First-principles data

At the r2SCAN level, Ba3LaPt2O9 (C2/c, No. 15) shows an average Ba Bader charge of 1.61 e, an average La Bader charge of 2.08 e, an average Pt Bader charge of 1.64 e and an average O Bader charge of -1.13 e.
According to r2SCAN, Ti8C3Sb2N3 (P-3m1, No. 164) has a maximum ρλ over the transport axes of 25.2 ×10⁻¹⁶ Ω m².
According to r2SCAN+rVV10 with HSE06 band edges, the point defect Ag_Mg in Ag2MgSiTe4 (I-42m, No. 121) (growth conditions most conducive to defect formation) has a defect formation energy at mid-gap of -0.14 eV.
At the PBEsol+DMFT level, a (100) slab of CuMnBiSe3 (P21/m, No. 11) (15.1 Å thick) (remark: not the ground state) shows a largest screened d-shell local moment in the paramagnetic phase of 4.788 Bohr magnetons and a largest instantaneous d-shell magnetic moment of 4.811 Bohr magnetons.
According to HSE06, In3Al2P3As2 (R3m, No. 160) (under 3 GPa) has a softest optical mode frequency at q = 0 (negative if unstable) of 38.10 cm⁻¹.
At the r2SCAN level, KLaAg6Sc3NbO12 (P312) shows a ΔE_f of -2.19 eV per atom.
According to rev-vdW-DF2, CrSeS (P3m1, No. 156) has a mean atomic volume of 18.4 Å³/atom.
At the TPSSh level, Tl3NbSe4 (I-43m, No. 217) shows a theoretical band-gap energy of 2.63 eV.
According to r2SCAN+rVV10, cubic Sc2O3(100) on orthorhombic SrCO3(101) has a work of separation of 1.14 J/m², a d_min (film–substrate) of 2.17 angstrom and an interface dipole barrier of 0.612 eV.
At the r2SCAN level, La2AgGaS5 (Cmc21) (at 300 K) shows a κ_ph of 0.99 W/m-K, an isotopically pure lattice thermal conductivity of 1.0 W/m-K, a lattice contribution to the thermal conductivity with 100 nm grains of 0.81 W/m-K, a phonon thermal diffusivity of 0.57 mm²/s, an isochoric heat capacity Cv of 1.74 MJ/(m³ K) and a heat-capacity-weighted phonon–phonon linewidth in per cent of frequency of 5.1.
At the r2SCAN level, Er5Pt3 (P63/mcm) shows an unscreened intraband plasma energy of 2.69 eV, a lowest principal unscreened plasma frequency of 2.21 eV, a lowest volume plasmon energy E_p of 13.18 eV, a plasmonic quality factor −ε_1/ε_2 at 633 nm of 0.18, a solar absorptance α_s (opaque) of 41 % and a visible light transmittance of a 10 nm film of 26 %.
According to r2SCAN, Y3Ni2Ag (P4/mmm, No. 123) has a mean atoms-in-molecules (AIM) basin volume for Y of 16.2 Å³, a mean atoms-in-molecules (AIM) basin volume for Ni of 23.7 Å³ and a mean atoms-in-molecules (AIM) basin volume for Ag of 28.0 Å³.
At the r2SCAN+U level, CaNiP2O7 (P-1) shows an average spin moment per Ni atom including induced moments of 2 Bohr magnetons.
According to r2SCAN+rVV10 with HSE06 band edges, the point defect O_i in anti-K2NiF4-type Ca4Bi2O (growth conditions most conducive to defect formation) (remark: further charges may be stable) has a defect formation energy at mid-gap of 1.68 eV.
According to r2SCAN, HfPd6Au (P4/mmm) has a Hf 5d contribution to N(E_F) in states per eV per Hf atom of 0.26, a Pd 4d contribution to N(E_F) in states per eV per Pd atom of 0.57 and an Au 5d contribution to N(E_F) in states per eV per Au atom of 0.17.
At the r2SCAN level, Cu3BiS4 (P-43m, No. 215) shows a mean atomic volume of 20.2 Å³/atom.
At the r2SCAN level, TiRuAs (Pnma, No. 62) shows a real permittivity ε′ at 633 nm of 6.2 and a dielectric loss factor ε″ at 633 nm wavelength of 25.
According to r2SCAN, Sc6SiSe2S3 (C2/m, No. 12) has an imaginary part of the dielectric constant due to interband transitions at 0.5 eV of 60, an imaginary part of the dielectric constant due to interband transitions at 0.75 eV of 22, an imaginary part of the dielectric constant due to interband transitions at 1 eV of 7.9, an imaginary part of the dielectric constant due to interband transitions at 1.25 eV of 4.5, an imaginary part of the dielectric constant due to interband transitions at 1.5 eV of 3.5 and an imaginary part of the dielectric constant due to interband transitions at 2 eV of 5.4.
According to r2SCAN+rVV10, tetragonal InGaAs2(112) [zincblende (110)] covered by cubic GaAs(110), coincidence cell 2 (remark: not checked against measurements) has a VBO (GaAs relative to InGaAs2) of -0.11 eV and a CBO (GaAs relative to InGaAs2) of 0.58 eV.
According to PET-MAD-S 1.6 (machine-learned potential), Ag3SbTe4 (C2/m, No. 12) has a softest optical mode frequency at q = 0 (negative if unstable) of 26.25 cm⁻¹.
According to r2SCAN+rVV10, La6US12 (R-3, No. 148) has a density-of-states mass of conduction electrons of 21 mₑ, an effective DOS N_c (T = 300 K) of 2.4e+21 cm⁻³, an energy separation between the two lowest conduction bands of 0.33 eV, a hole eff. mass of 4.9 mₑ, a density of states effective mass of holes of 11 mₑ and a hole effective density of states (Nv) at 300 K of 9.8e+20 cm⁻³.
At the HSE06 level, the Ga_Sn–Zn_Sn pair in rutile SnO2 (P42/mnm, No. 136) shows a spin magnetic moment in the -2 charge state of 1 Bohr magnetons and a spin magnetic moment in the -3 charge state of 0 Bohr magnetons.
At the MACE-MPA-0 (machine-learned potential) level, Mg6ZnO7 (I4/mmm, No. 139) shows a bulk modulus B of 152 GPa.
At the PBEsol level, Mg2SiO4 (P-3m1) (+1.2% uniaxial strain along [1-100]) shows a mean atomic volume of 10.5 Å³/atom. In the lab, unstrained Mg2SiO4 (Pnma) shows a volume of 10.37 Å³/atom (295 K, diffraction).
According to BEEF-vdW, RbAgF2 (R-3m, No. 166) has a softest optical mode frequency at q = 0 (negative if unstable) of 63.05 cm⁻¹.
At the r2SCAN level, K2SrNb6F18 (R-3, No. 148) shows a mean atomic volume of 15.1 Å³/atom.
According to r2SCAN, the (001) surface of Y2MgZn4 (C2/m) (ending in Mg over Y) has a vacuum work function of 3.52 eV.
According to r2SCAN, Pd8Si2S (C2/m) has a reflectivity for light of wavelength 450 nm of 49 %, a reflectivity for light of wavelength 550 nm of 52 %, a reflectivity for light of wavelength 633 nm of 55 % and a reflectivity for light of wavelength 650 nm of 55 %.
According to r2SCAN, ScHfTi2As2 (I4mm) has an absolute local spin moment on Ti including SOC of 0.53 Bohr magnetons.
According to r2SCAN+rVV10, Y6Bi2As3Te (C2/m, No. 12) has a shear modulus G of 47.8 GPa, a modulus of elasticity in tension of 118 GPa, a Poisson's ratio ν of 0.23, a calculated density of 6.62 g/cc, a B of 73.1 GPa and a universal elastic anisotropy index of 0.77.
According to PET-OMat-S (machine-learned potential), TiV2NiSi2 (R-3m) has an arithmetic mean of the Voigt and Reuss shear moduli of 31.26 GPa, an E_VRH of 86.55 GPa, a c11 of 131.8 GPa, a c12 of 115.5 GPa, a c13 of 107.5 GPa and a c33 of 226.1 GPa.
According to r2SCAN, Co4Ni (Immm, No. 71) has a width of the hyperbolic region of 0.00 eV and a ⟨ε_2^inter⟩ (800–2500 nm) of 37.